DFT results

Crystal & Symmetry & System & Theory & Remark & Result & lab value \\
\hline
As2BaMnNi & I-4m2 & - & DFT (r2SCAN) & - & nearest neighbours (Mn–As) 2.43 Å; nearest neighbours (Ni–As) 2.43 Å; nearest neighbours (Ba–As) 3.45 Å & - \\
Ni2RhZn4 & I4/mmm & - & DFT (r2SCAN) & - & electrons per atom (filled shells, Ni 3d) 9.1; band centre from the Fermi level (filled shells, Ni 3d) -1.72 eV; electrons per atom (filled shells, Rh 4d) 8.8; band centre from the Fermi level (filled shells, Rh 4d) -2.79 eV; electrons per atom (filled shells, Zn 3d) 10; band centre from the Fermi level (filled shells, Zn 3d) -7.33 eV & - \\
As7Ga6In & R3m & - & DFT (r2SCAN) & - & volume 23.6 Å³/atom & - \\
HfNTiZr2 & P4/mmm & - & DFT (r2SCAN) & - & resistivity times mean free path along worst axis 19.4 ×10⁻¹⁶ Ω m² & - \\
AgNb6Pd3 & Amm2 & - & PET-OMat-S (machine-learned potential) & - & volume 17.3 Å³/atom & - \\
BaO4Sc2 & Pnma & - & DFT (r2SCAN) & - & bulk modulus 146 GPa & - \\
Ca5Pd4Pt & P4/mmm & - & DFT (r2SCAN) & - & mean Bader basin volume (Ca) 13.3 Å³; mean Bader basin volume (Pd) 29.3 Å³; mean Bader basin volume (Pt) 30.1 Å³ & - \\
FGT & P63/mmc & - & r2SCAN with spin–orbit coupling & - & spin magnetisation 0.70 T & saturation moment per atom = 0.7391 μB (2 K, vibrating-sample magnetometry) \\
CdI2-type magnesium iodide(0001) surface & - & I termination above Mg, from the bulk band edges & r2SCAN+rVV10 & - & surface electron affinity 2.55 eV & - \\
CKO3Tl & C2/c & - & DFT (r2SCAN) & - & energy above hull 10 meV/atom; cohesive energy 4.74 eV/atom; density 5.15 g/cm³; formation energy with spin-orbit coupling -1.531 eV/atom & - \\
HfRh4Si2 & Pnma & - & DFT (r2SCAN) & - & mean Bader charge (Hf) 1.85 e; mean Bader charge (Rh) -0.88 e; mean Bader charge (Si) 0.84 e & - \\
GaIrLaY & Amm2 & - & DFT (r2SCAN) & - & nearest neighbours (Ir–Ga) 2.60 Å; nearest neighbours (La–Ir) 2.81 Å; nearest neighbours (Y–Ga) 2.95 Å & - \\
Nb6RhAu & Pm-3 & (201) surface & DFT (PBEsol) & - & work function 4.17 eV & - \\
La3Ir2O & C2/c & - & DFT (r2SCAN) & - & energy of formation -1.48 eV/atom & - \\
BiIn3Na4S8 & R-3m & - & DFT (r2SCAN) & - & nearest neighbours (In–S) 2.66 Å; nearest neighbours (Bi–S) 2.78 Å; nearest neighbours (Na–S) 2.82 Å & - \\
MgScPt4Si2 & Amm2 & - & DFT (r2SCAN) & - & density of states within about 0.2 eV of the Fermi level 0.289 states/eV per atom & - \\
GaGeS & R-3m & absolute temperature 300 K & r2SCAN+rVV10 & - & median speed (heat carriers along the worst direction) 1.7 km/s; median lifetime (heat carriers along the worst direction) 150 ps & - \\
C18H10Te4 & P-1 & 1.5 GPa & r2SCAN+D3(BJ) & without LO-TO splitting & top optical phonon 3230 cm-1 & - \\
Cu4GaSi3Sr2 & P-4m2 & - & DFT (r2SCAN) & - & states at the Fermi level 0.39 per eV per atom & - \\
La2Ga3Ge & Fmmm & - & DFT (r2SCAN) & - & electrons per atom (filled shells, La 5d) 2.1; band centre from the Fermi level (filled shells, La 5d) -1.89 eV; electrons per atom (filled shells, La 4f) 0.1; band centre from the Fermi level (filled shells, La 4f) -1.73 eV; electrons per atom (filled shells, Ga 4s) 1.0; band centre from the Fermi level (filled shells, Ga 4s) -7.06 eV & - \\
NiPdAlF6 & C2/c & - & r2SCAN+U & - & net moment 0.00 μB/atom & - \\
Ca2Rh3GaGe4 & P-4m2 & - & DFT (r2SCAN) & - & unscreened plasma energy of free electrons 4.60 eV; least unscreened plasma energy over polarisations 2.78 eV; lowest plasmon 15.21 eV; plasmonic quality −ε1/ε2 at 633 nm 0.52; sunlight absorbed by an opaque piece 37 %; daylight through a 10 nm film 37 % & - \\
SrCaZnAsP & Cmc21 & - & DFT (r2SCAN) & signs depend on the cell's orientation & electrons' part of the Pockels coefficient (r23) -0.27 pm/V; electrons' part of the Pockels coefficient (r13) 0.03 pm/V; electrons' part of the Pockels coefficient (r33) -0.67 pm/V; electrons' part of the Pockels coefficient (r42) -0.26 pm/V; electrons' part of the Pockels coefficient (r51) 0.03 pm/V & - \\
B2Ta3(110) surface & P4/mbm & B termination above Ta2B2 & DFT (r2SCAN) & - & work function 4.88 eV & - \\
Al2Ga5InN8 & P-42m & neutral native Al interstitial (Al_i), 32 atoms per supercell, pure elements as reference & DFT (r2SCAN) & - & defect formation energy 6.33 eV & - \\
CoIr3Si2 & Pmc21 & neutral antisite Co on the Ir sublattice (Co_Ir) (next to 8 Ir and 5 Si), 24 atoms per supercell, pure elements as reference & DFT (PBEsol) & - & defect formation energy -0.03 eV & - \\
La2MgNbO6 & P21/c & - & DFT (r2SCAN) & - & mean phonon frequency (La) 125 cm-1; mean phonon frequency (Mg) 335 cm-1; mean phonon frequency (Nb) 238 cm-1; mean phonon frequency (O) 380 cm-1 & - \\
V5B2As & I4/mcm & - & DFT (r2SCAN) & - & interband ε2 (3 eV) 15; interband ε2 (5 eV) 11 & - \\
PtTe2 & Pnma & - & r2SCAN+rVV10 & - & states at Fermi level with spin-orbit coupling 0.38 per eV per atom & - \\
NaSn2 & C2/m & - & DFT (r2SCAN) & - & elastic constant (C11) 65.5 GPa; elastic constant (C12) 7.1 GPa; elastic constant (C13) 19.5 GPa; elastic constant (C22) 75.4 GPa; elastic constant (C23) 13.4 GPa; elastic constant (C33) 47.3 GPa & - \\
Cu2GaRu & P4/mmm & - & DFT (r2SCAN) & - & energy of formation -0.11 eV/atom & - \\
Cs4OBrI & I4mm & - & r2SCAN+D3(BJ)-ATM & doubtful & hole mass (harmonic mean over directions) 1.087 m_e & - \\